{"compound": "hexagonal Hg3S2Se", "space_group": "P6_3mc", "system": "constrained to the Cd3S2Se lattice", "method": "HSE", "calculated smallest direct gap [eV]": 0.171}
{"compound": "Ag2CdGeTe2Se2", "space_group": "C2", "system": "-0.75% biaxial strain in the (100) plane", "method": "HSE12", "calculated smallest direct gap [eV]": 1.014}
{"compound": "tetragonal H (hydrogen)", "space_group": "I4/mmm", "system": "under an applied pressure of 1 GPa", "method": "HISS", "calculated smallest direct gap [eV]": 11.69, "expt.": "H2 (solid, P63/mmc): optical gap = 10.9 eV (electronic excitation threshold at zero pressure)"}
{"compound": "2H-tungsten(IV) selenide", "space_group": "P6_3/mmc", "system": "under an applied pressure of 3 GPa", "method": "r2SCAN+D3(BJ)", "calculated smallest direct gap [eV]": 1.674, "expt.": "WSe2 (P63/mmc): smallest direct gap = 1.69 eV (as the energy of the A exciton, extrapolated to 0 K, by reflectance contrast spectroscopy, on a flake 20 nm thick)"}